Simulation summary

Within DFT (r2SCAN), La4AgN in Pmmn (remark: elastically unstable) is found to have an elastic stiffness constant C44 of -8.9 GPa, an elastic stiffness constant C55 of 14.9 GPa and an elastic stiffness constant C66 of 20.8 GPa. In2SnI2Br2 in C2/m was studied in r2SCAN+rVV10, where its electron DOS effective mass equals 0.97 m_0, its effective density of states for electrons at T = 300 K equals 2.4e+19 per cm³, its energy difference between the first and second conduction bands equals 1.11 eV, its hole effective mass m_h* equals 0.60 m_0, its hole density-of-states effective mass equals 1.4 m_0 and its effective density of states in the valence band at 300 K equals 4.1e+19 per cm³. SbNO in I2_12_12_1 was studied in hybrid DFT (HSE06), where its cell volume per atom equals 20.5 A^3/atom. Within MS-PBEl, ordered InP0.2As0.8 in R-3m (remark: doubtful: it includes the strain energy of another functional's geometry) is found to have an E_f of -0.02 eV/atom. orthorhombic BaSi2 was studied in DFT (r2SCAN), where its shear elastic modulus equals 20.6 GPa, its Young's modulus equals 51.4 GPa, its Poisson's coefficient ν equals 0.25, its mass per unit volume equals 3.63 g/cm^3, its K equals 33.7 GPa and its universal elastic anisotropy (A_U) equals 0.20. Experiment gives it a density of 3.54 g/cm³ (orthorhombic BaSi2 type) and a bulk modulus of 27.94 GPa (powder, high-pressure X-ray diffraction). Within hybrid DFT (HSE06), Ba3CaSn2Sb4 in C2 (remark: doubtful: it includes the strain energy of another functional's geometry) is found to have an E_f of -0.82 eV/atom. tetragonal NbP (001) on a tetragonal Pd4S (001) substrate was studied in r2SCAN+rVV10, where its shortest interatomic distance across the interface equals 2.48 angstrom. Ba2AgO2F in R-3m was studied in DFT (r2SCAN), where its mean Ag on-site force constant equals 155 N/m, its mean Ba on-site force constant equals 102 N/m, its mean O on-site force constant equals 133 N/m and its mean F on-site force constant equals 29 N/m. Ba6AsPo2I3 in C2/m was studied in r2SCAN+rVV10, where its total DOS at the Fermi energy calculated with SOC equals 0.40 per eV per atom. MgZn2Te3 in C2221 was studied in SevenNet-0 (machine-learned potential), where its E_f equals -0.63 eV/atom. TbThSe2 in R-3m was studied in DFT (PBEsol), where its E_f equals -1.72 eV/atom. Within DFT (r2SCAN), Sc3Ga3Al2 in Cmcm is found to have an elastic stiffness constant C11 of 149 GPa, an elastic stiffness constant C12 of 76.5 GPa, an elastic stiffness constant C13 of 51.6 GPa, an elastic stiffness constant C22 of 146 GPa, an elastic stiffness constant C23 of 42.8 GPa and an elastic stiffness constant C33 of 165 GPa. Within DFT (r2SCAN), a neutral Ir vacancy (site 1 of 2) in Mg2Ir3Zn3 in Amm2 (24-atom cell) is found to have a mean outward relaxation of the nearest neighbours around the defect of 0.001 angstrom and a maximum change in position of a host atom of 0.125 angstrom. Within r2SCAN+rVV10, Y4Te3Se4 in C2/m is found to have an energy above hull (E_hull) of 11 meV per atom, a crystal binding energy relative to isolated atoms of 5.08 eV/atom, a mass per unit volume of 5.38 g/cm^3 and a formation energy per atom including spin-orbit coupling of -1.830 eV/atom. Mg3ZnS4 in P-43m was studied in hybrid DFT (HSE06), where its calculated direct band gap equals 4.10 eV. Li8Ag in I4/mmm was studied in DFT (PBEsol), where its E_f equals -0.06 eV/atom. Within hybrid DFT (HSE06), Na2UHfSe4 in P2/m is found to have a calculated bandgap energy of 0.00 eV. Within r2SCAN with HSE06 band edges, the Cu/CdS (10-10) contact (remark: this method failed a lab check: a barrier's change between two contacts on one III–V crystal; this method failed a lab check: a barrier's change between two nitrides or other such compounds on Si or Ge) is found to have an electron Schottky barrier of 0.192 eV and a hole Schottky barrier of 1.97 eV. When Cu on CdS is measured, the Schottky barrier for electrons is 0.5 eV (300 K, n-type). Within PBEsol+DMFT, Sc2FeCo3 in P6_3/mmc is found to have a long-time d-shell moment in the paramagnet (maximum over sites) of 0.903 Bohr magnetons, a maximum instantaneous local moment of a d shell of 1.995 Bohr magnetons and a mass enhancement m*/m of 1.719. SrBe2PAs in I4mm was studied in DFT (PBEsol), where its bulk modulus K equals 71 GPa. Within r2SCAN+rVV10 with HSE06 band edges, cubic CaO (100) covered by orthorhombic ScAlN2 (110) [wurtzite (10-10)], lattice match 2 is found to have a VBO (ScAlN2 − CaO) of 1.48 eV and a CBO (ScAlN2 − CaO) of 0.382 eV. Within DFT (r2SCAN), Ca2Au2Ga3 in C2/m is found to have a Drude plasma frequency of 4.68 eV, an RMS Fermi velocity of 6.43 ×10⁵ m/s, a figure of merit ρ_0λ of 15.9 ×10⁻¹⁶ Ω m², a lowest free-carrier plasma energy of 3.93 eV, an ω_p,max of 5.11 eV and a resistivity × MFP along the best axis of 14.0 ×10⁻¹⁶ Ω m². The (10-11) surface of Pd25Ge9 in P-3 (ending in 3 Pd over Pd) was studied in DFT (r2SCAN), where its E_vac − E_F equals 4.68 eV. Sc4CoPd in C2/c was studied in DFT (r2SCAN), where its occupation n_3d per Sc atom equals 1.8, its DOS-weighted average of E − E_F over occupied Sc 3d states equals -1.66 eV, its occupation n_3d per Co atom equals 7.9, its DOS-weighted average of E − E_F over occupied Co 3d states equals -2.03 eV, its occupation n_4d per Pd atom equals 9.3 and its DOS-weighted average of E − E_F over occupied Pd 4d states equals -3.78 eV.